r2SCAN+U gives LiMn(CO3)(SO4) in P21 a formation energy per atom of -1.8 eV/atom.
r2SCAN+rVV10 predicts that AsI₃ in R-3 has a u_rms of As along c at 298 K of 0.177 Å, a root mean square atomic displacement (As, ⊥ c, 298 K) of 0.149 Å, a u_rms of I along c at 298 K of 0.171 Å and a root mean square atomic displacement (I, ⊥ c, 298 K) of 0.158 Å.
CHGNet 0.3.0 (machine-learned potential) gives Al₄Se₄TeS in Pmm2 (-1.5% biaxial strain parallel to (100)) an energy relative to the unstrained structure of 1.241 meV atom⁻¹ and an average in-plane normal stress (+ tensile, − compressive) of -0.480 GPa.
r2SCAN+rVV10 shifted to the HSE06 gap gives ErCaCsCl₆ in P312 (remark: 4f levels left out) a photon energy at which the direct absorption coefficient reaches 1 μm⁻¹ of 7.17 eV, a computed absorption onset energy minus bandgap of 0.06 eV, a photon energy at which the direct absorption coefficient reaches 10 μm⁻¹ of 7.28 eV, a linear absorption coefficient (direct transitions, 589 nm) of 0.00 per μm and a η_max of an ideal 0.5 μm thick solar cell (direct transitions only) of 0.0 %.
r²SCAN gives SiO₂ in C2/m a computed bandgap energy of 6.5 eV. As measured, SiO2 (phase not stated) has a band gap of 9.0 eV (300 K).
GGA-PBEsol gives Hg₆S₂SeTe₃ in P3m1 (remark: without LO-TO splitting) a top zone-centre optical mode of 251 1/cm.
r2SCAN+U predicts that MnFr₂F₅ in P4/mmm has a magnetic ordering temperature in the mean-field approximation of 137 K and a Weiss temperature of -139 K.
HSE06+D3(BJ) predicts that C₆H₆Te₆ in P2₁/c has a computed direct gap Eg,dir of 2.623 eV.
r2SCAN+rVV10 gives BiLa₃S₂ in P-3m1 a bismuth 6p band centre (filled states only, Fermi level at zero) of -2.15 eV, a 3p-projected electron count per S site in the occupied bands of 4.5 and a sulfur 3p band centre (filled states only, Fermi level at zero) of -4.61 eV.
optB88-vdW gives a neutral Ti vacancy defect in ZnPd₄Ti₄ in I4/mmm (27-atom supercell, elemental reference states) (remark: doubtful: it includes the strain energy of another functional's geometry) a formation energy E_f of 1.7 eV.
r2SCAN+rVV10 predicts that SrY2S4 in Cmcm has a formation energy per atom of -2.5 eV/atom.
r2SCAN+D3(BJ) predicts that OF2 in P42/mnm has an energy relative to the Pnma phase of 599.5 meV atom⁻¹.
r2SCAN+rVV10 gives BL GeAsSe (remark: this method failed a lab check: normal stiffness) a normal stiffness of 44.5 GPa/nm.
r2SCAN+rVV10 predicts that fluorite-type DyH₂(111) on hexagonal PbI₂(0001) [4H polytype] has a closest atomic contact across the interface of 2.89 Å and an interfacial dipole energy of -0.514 eV.
HSE06 with spin–orbit coupling gives TlLu₃C in Pm-3m a σ/τ (undoped, 300 K) of 11 ×10¹⁸ per Ω m s, a σ/τ (undoped, 600 K) of 13 ×10¹⁸ per Ω m s and a σ/τ (undoped, 900 K) of 18 ×10¹⁸ per Ω m s.
revTPSS gives AlLiSiO₄ in I-4 an average volume per atom of 12 Å³/atom. In the lab, AlLiSiO4 (Pna21) shows a volume of 11.54 Å³/atom (diffraction).